DFT results

cubic caesium lead iodide | r2SCAN+rVV10 | mean Cs Bader volume 47.7 Å³ | mean Pb Bader volume 25.2 Å³ | mean I Bader volume 56.4 Å³
Ba2Zn3Sb2O2 in I4/mmm | r2SCAN | absorption cross section per unit volume of a small sphere in water from 400 to 700 nm 3.9 μm²/μm³ | absorption cross section per unit volume of a small sphere in water from 700 to 1350 nm 0.76 μm²/μm³
InPdSm in No. 189 | r2SCAN | CIELAB lightness L* 76 | redness (a*) -4
IrRhScSi2 in No. 119 | PBEsol+SOC | λ_ep 0.32 | partial λ of the lowest three phonon branches relative to λ_tot 32 % | superconducting critical temperature T_c 0.00 K | anisotropic superconducting transition temperature 0.00 K | electronic specific heat coefficient γ including electron-phonon enhancement 6.7 mJ/(K² mol of formula units) | total DOS at the Fermi level (both spins) 0.43 per eV per atom
RhFeSr3O7 in No. 107 | r2SCAN | distance between the nearest iron and oxygen atoms 1.88 Å | distance between the nearest rhodium and oxygen atoms 1.94 Å | distance between the nearest strontium and oxygen atoms 2.45 Å
BiScO3 in R3c | LDA | V/N 13.2 Å³/atom; vs experiment: BiScO3 (C2): volume = 13.73 Å³/atom (diffraction)
Zn3Sb4O6F6 in No. 217 | a hybrid's calculation of manganese's light (HSE06 ΔSCF on r2SCAN+U's structure, scaled to measurement) | luminescence energy of divalent manganese 2.15 eV
Zn4PtPdLa2 in No. 38 | r2SCAN | bare conduction-electron plasma energy E_p 3.92 eV | minimum unscreened plasma energy over polarizations 3.04 eV | lowest plasmon energy ħω_pl 12.35 eV | −Re(ε)/Im(ε) at a wavelength of 633 nm 0.04 | percentage of solar radiation absorbed by an opaque slab 40 % | T_vis of a 10 nm film 23 %
W2CuDyO8 in No. 2, hole carriers | r2SCAN+SOC (remark: The undoped crystal's own electrons and holes change the coefficient by 10 μV/K or more up to 10¹⁸ per cm³ at 900 K, and the second set's often at heavier doping and lower temperature too. Those values hang on the gap, and on giving electrons and holes the same relaxation time. r2SCAN usually makes a gap too narrow. In the DFT code and without spin-orbit coupling, HSE06 gives these bands a gap of 2.37 eV) | maximum power factor divided by relaxation time at 300 K 7.0 ×10¹⁰ W/(m K² s) | maximum power factor divided by relaxation time at 600 K 11 ×10¹⁰ W/(m K² s) | maximum power factor divided by relaxation time at 900 K 10 ×10¹⁰ W/(m K² s)
LiCrVP2O10H2 in No. 1 | r2SCAN+U | energy above the convex hull 6 meV/atom | theoretical density 3.21 g/cc
film of Cu2HgSiTe4(001) on SnTe(100) | r2SCAN+rVV10 | work of separation (WoS) 0.495 J/m2 | minimum interfacial distance 2.63 Å | interface dipole Δ 0.180 eV
Ca8Sb4H2O in No. 139 | r2SCAN | principal EFG component V_zz at the O site 3.62 ×10²¹ V/m² | O quadrupolar asymmetry parameter η_Q 0.00 | O quadrupolar coupling magnitude 2.24 MHz | highest nuclear quadrupole resonance frequency of oxygen 0.672 MHz | principal EFG component V_zz at the H site -0.008 ×10²¹ V/m² | H quadrupolar asymmetry parameter η_Q 0.00
Zr3S5Te in No. 156, pressurized to 6 GPa | GFN1-xTB (tight binding) (remark: doubtful: it relaxed to a cell whose proportions differ from the given one's by over 8%) | lowest zone-center optical phonon frequency (negative if imaginary) 38.44 1/cm
Rb2LaPuTe4 in P2/m | r2SCAN+rVV10 | hole mass along the b-axis 0.22 m_0 | hole effective mass m_h* at 7° from [100] 0.90 m_0 | effective hole mass along a direction tilted 7° from the normal to the a–b plane 3.7 m_0
Bi2Sn2O7 in Cc | HSE06 | theoretical direct gap E_g^dir 3.78 eV | theoretical E_gap with SO coupling 3.35 eV | theoretical smallest same-k valence-to-conduction gap with SOC 3.37 eV; vs experiment: Bi2Sn2O7 (phase not stated): optical gap = 2.75 eV (Tauc plot, hydrothermal powder, UV-vis diffuse reflectance)
AlMg5La6 in No. 65 | r2SCAN | formation energy -0.17 eV atom⁻¹
Sb4Se3 in R-3m, at 2 GPa | rVV10 | V/N 28.3 Å³/atom
AgIrCaBaN in No. 74 | PBEsol | V/N 21.6 Å³/atom
potassium yttrium polyphosphate (KYP4O12) in No. 4 | r2SCAN | effective electron mass at 8° to the a* axis 0.53 m_0 | electron effective mass along [010] 0.57 m_0 | m_e* at 8° from c 0.59 m_0
MnZr2Ta in No. 71 | HSE06 | lowest zone-center optical phonon frequency (negative if imaginary) 65.02 1/cm
PtCoZr2Si2 in No. 12 | r2SCAN | Debye temperature derived from elastic moduli 477.3 K
Cu2SrP4 in No. 139 | r2SCAN | real part of the dielectric constant at a wavelength of 633 nm 5.7 | imaginary part of the dielectric function at 633 nm 6.9
AlN in Fm-3m, -1.5% uniaxial strain along [001] | r2SCAN | hole eff. mass (directional harmonic avg.) 0.594 m_0 | E(ε) − E(0) 2.398 meV/atom | longitudinal stress in uniaxial tension (+) or compression (−) -6.181 GPa
CsTi3O6 in C2/m | r2SCAN | average surface energy γ_avg of the Wulff particle 0.53 J/m2 | area fraction of the dominant facet family in the Wulff shape 39 % | flatness of the Wulff construction 2.08 | elongation ratio of the Wulff shape 1.44 | Wulff crystal sphericity 0.79 | formation energy at a particle size of 5 nm -3.055 eV atom⁻¹